indium monosulfide (InS) (space group Pnnm, orthorhombic) | r2SCAN, Reuss's bound at 300 K | r2SCAN Reuss-averaged bulk modulus at 300 K 19 GPa
K₂NiCoF₆ (space group P4/mmm, tetragonal) | r2SCAN+U | maximum local magnetic moment 2.62 μ_B | magnetisation μ0M 0.00 T | min(E_non-FM) − EFM -61 meV per magnetic atom
Tl₄Mg₃Mn₂S₇ (space group P3m1, trigonal) | r2SCAN meta-GGA | formation enthalpy -1.02 eV/atom
VO2 (space group Pmn21) | r2SCAN+U | maximum local magnetic moment 0.82 μ_B
TlCdICl₂ (space group Pnma, orthorhombic) | r2SCAN meta-GGA | formation enthalpy -1.13 eV/atom
NiSi2P3 (space group Imm2) | r2SCAN meta-GGA | modulus of volume elasticity 116 GPa | modulus of rigidity 62 GPa | Young's modulus 158 GPa
RaPtP (space group P-6m2, hexagonal) | r2SCAN meta-GGA | formation enthalpy -1.04 eV/atom
KO4I (space group I41/a) | HSE06@PBE | calculated direct gap Eg,dir 4.466 eV
Cs3NiGe5 (space group R32) | r2SCAN meta-GGA | density 4.91 g/cm³ | E_compound − E_competing phases 150 meV/atom | E_coh 3.02 eV/atom | electronic DOS g(EF) 0.37 per eV per atom
MgZnO2 (space group P4/mmm), +0.8% biaxial strain in the (110) plane | DFT (PBEsol) | calculated direct gap Eg,dir 2.759 eV; vs expt.: MgZnO2 (alloy, P63mc): band gap 4.5 eV (film)
HfCuSi (space group Pnma, orthorhombic) | r2SCAN, for the best-conducting or the mean polarisation (remark: above a zero of ε1 at 0.85 eV that is too damped to count) | Epl of the lowest plasmon mode (best-conducting or average polarization) 18.65 eV
Pd₂CoNiGe₂Si₂ (space group Pm, monoclinic), (2,2) superlattice | DFT (PBEsol) | formation enthalpy -0.46 eV/atom
LiGe₂O₃(OH)₃ (space group Cm, monoclinic) | r2SCAN meta-GGA | formation enthalpy -1.61 eV/atom
Mn₂NiSb (space group P4/nmm, tetragonal) | r2SCAN+rVV10 | formation enthalpy -0.14 eV/atom
Al₂NP (space group P-4m2, tetragonal) | PET-OMAD-S (machine-learned potential) | shear modulus (VRH average) 66.13 GPa | polycrystalline Young's modulus (Hill) 168.2 GPa | C11 231.2 GPa | C12 44.17 GPa | C13 94.77 GPa | C33 176.2 GPa
wurtzite zinc(II) sulfide, -3% (0001) biaxial strain, out-of-plane dimension fixed | PBEsol+D3 | calculated direct gap Eg,dir 2.421 eV; vs expt.: unstrained ZnS (2H, P63mc): band gap 3.91 eV (2 K, gap at Gamma)
MgHgZnS₃ (space group P3m1, trigonal) | DFT (PBEsol) (remark: doubtful) | ε(0) 11.6
NaWPN₄ (space group I-4, tetragonal) | DFT (PBE) | density 4.39 g/cm³ | E_compound − E_competing phases 75 meV/atom | E_coh 5.30 eV/atom
hexagonal close-packed zinc | PW91 | average electron speed at the Fermi level 14.69 10⁵ m/s | Drude plasma energy ħω_p averaged over directions 9.010 eV | free-carrier plasma energy in the ab plane 8.197 eV | Drude plasma frequency for light polarized along c 10.45 eV | bulk resistivity × MFP, directional mean 9.618 10⁻¹⁶ Ω m² | basal-plane resistivity scaling figure of merit (ρ0λ) 11.10 10⁻¹⁶ Ω m²; vs expt.: plasma energy 10 eV
LuNiCd₇ (space group Cmcm, orthorhombic) | r2SCAN meta-GGA | net magnetization 0.00 μB/atom
SrCu2Ge2 (space group I4/mmm) | DFT (PBEsol) (remark: without LO-TO splitting) | highest-frequency Γ mode without LO–TO splitting 214 cm-1
Cu3Ge (space group Cmmm), compare: elements | DFT (PBEsol) | volume calculated with the PBEsol functional 12.92 A^3/atom | PBEsol formation enthalpy ΔHf at 0 K 0.064 eV/atom
rock-salt SrSe (space group Fm-3m), -0.75% uniaxial strain along [001] | PBEsol on HSE06 bands + SOC | mean mobility of electrons over crystal directions at 300 K 54.59 cm²/Vs | μn (∥ stress, 300 K) 53.29 cm²/Vs | average electron mobility perpendicular to the stress at 300 K 55.23 cm²/Vs
Ti₁₁W₃Al₂ (space group Pm-3m, cubic) | a learned potential, which relaxed it where DFT didn't | MLIP-optimized volume 16.49 A^3/atom | MLFF formation energy at the MLFF-optimized geometry -0.025 eV/atom | energy above hull (E_hull) from relaxation with only a machine learning interatomic potential 125 meV/atom
NaCu₄Te₃ (space group R3m, rhombohedral) | r2SCAN meta-GGA | volume 22.1 A^3/atom
ordered Sr₀.₅Ca₀.₅S₀.₅Te₀.₅ (space group R3m, rhombohedral), (11-20)-oriented surface, 4.4 Å thick film | DFT (PBE) | calculated VBM–CBM gap 2.44 eV
MgCoSi (space group Cmcm) | r2SCAN meta-GGA | maximum local magnetic moment 0.79 μ_B | magnetisation μ0M 0.00 T | absolute value of the spin polarization at EF 0.0 % | min(E_non-FM) − EFM -16 meV per magnetic atom
HgC2H6 (space group Pnnm) | r2SCAN+D3 | formation enthalpy -0.04 eV/atom
TiIrGa (space group Pnma, orthorhombic) | PBE, from the Fermi surface | average plasma frequency ωp 2.89 eV
BiSc₂Se₃I₃ (space group P2₁/m, monoclinic) | HSE06 hybrid DFT | calculated VBM–CBM gap 2.25 eV
Na2BeB2O5 (space group Fdd2) | r2SCAN meta-GGA | density 2.30 g/cm³ | E_coh 5.76 eV/atom
GaZrSe (space group Pnma, orthorhombic), (100)-oriented surface | r2SCAN+rVV10 | work function Φ 4.05 eV